r2SCAN+U gives TlNpVCl6 (space group #163) a magnetic moment of 0.00 Bohr magnetons per atom.

r²SCAN gives ScFeP (space group #189) a magnetic moment of 0.16 Bohr magnetons per atom.

HSE predicts that LuTh2GeSi4 (space group Amm2) has a magnetic moment of 0.00 Bohr magnetons per atom.

GGA-PBEsol gives Co2Ag3Ni3 (space group #38) a magnetic moment of 0.64 Bohr magnetons per atom.

r2SCAN+rVV10 gives Tl2Zn2PuTe4 (space group #12) a magnetic moment of 0.00 Bohr magnetons per atom.

r²SCAN gives olivine Mn2GeS4 a magnetic moment of 0.00 Bohr magnetons per atom.

GGA-PBEsol predicts that Sr3TiFe2O9 (space group P4/mmm) (+1.6% uniaxial strain along [110], other dimensions held) has a magnetic moment of 0.44 Bohr magnetons per atom.

r²SCAN predicts that NpOS (space group P4/nmm) has a magnetic moment of 1.00 Bohr magnetons per atom.

r²SCAN gives CuGaAl2O5 (space group #47) a magnetic moment of 0.00 Bohr magnetons per atom.

r²SCAN predicts that Y2Co2Ga (space group #65) has a magnetic moment of 0.00 Bohr magnetons per atom.

r²SCAN predicts that Np3ZrP4 (space group #65) has a magnetic moment of 1.44 Bohr magnetons per atom.

DFT-LDA predicts that Mn2Co2SiGe (space group #187) has a magnetic moment of 0.82 Bohr magnetons per atom.

r2SCAN+rVV10 gives SnTe3 (space group P4/mmm) a magnetic moment of 0.00 Bohr magnetons per atom.

r²SCAN predicts that Ga2PTe (space group #164) has a magnetic moment of 0.00 Bohr magnetons per atom.

r2SCAN+rVV10 predicts that Ag3Au2Sb (space group #189) has a magnetic moment of 0.00 Bohr magnetons per atom.

rev-vdW-DF2 gives Ba5YO6 (space group #12) a magnetic moment of 0.00 Bohr magnetons per atom.

r²SCAN predicts that Ca2Mn2SbAsH2 (space group P21/m) (2 + 2 superlattice) (remark: not the ground state) has a magnetic moment of 0.80 Bohr magnetons per atom.

r²SCAN predicts that SnGeO3 (space group #167) has a magnetic moment of 0.00 Bohr magnetons per atom.

r2SCAN+U gives Na3Co2AlO6 (space group #164) a magnetic moment of 0.00 Bohr magnetons per atom.

r2SCAN+U predicts that CeVF6 (space group #12) has a magnetic moment of 0.38 Bohr magnetons per atom.

r2SCAN+rVV10 predicts that C14H18Cl2CrN2 (space group #2) has a magnetic moment of 0.11 Bohr magnetons per atom.

r²SCAN gives CaScB3O7 (space group #35) a magnetic moment of 0.00 Bohr magnetons per atom.

r²SCAN gives La2UPuN6 (space group P21/c) a magnetic moment of 0.20 Bohr magnetons per atom.

r2SCAN+U predicts that K2CoO3 (space group #63) has a magnetic moment of 0.00 Bohr magnetons per atom.

r²SCAN predicts that NiPd4Al (space group Cmmm) has a magnetic moment of 0.00 Bohr magnetons per atom.

GGA-PBEsol gives Fe3Sn (space group #194) (↑↑ spin arrangement) a magnetic moment of 1.64 Bohr magnetons per atom. Experiment gives Fe3Sn (P63/mmc) a saturation moment per atom of 1.7 μB (single crystal, 2 K, SQUID magnetometry).

r²SCAN predicts that L10 MnPd (space group #123) (-0.75% [110] uniaxial strain) has a magnetic moment of 0.00 Bohr magnetons per atom.

DFT-LDA predicts that CoNiAgCu (space group #25) (+0.5% [001] uniaxial strain) has a magnetic moment of 0.46 Bohr magnetons per atom.

r2SCAN+rVV10 gives CsMnSb (space group #129) a magnetic moment of 0.00 Bohr magnetons per atom.

B3LYP gives Pb8ZrTi15O48 (space group #8) a magnetic moment of 0.00 Bohr magnetons per atom.

r2SCAN+rVV10 gives Bi2Ni2S5 (space group P42/m) a magnetic moment of 0.00 Bohr magnetons per atom.

r²SCAN predicts that Rb3Bi2V3O12 (space group #15) has a magnetic moment of 0.00 Bohr magnetons per atom.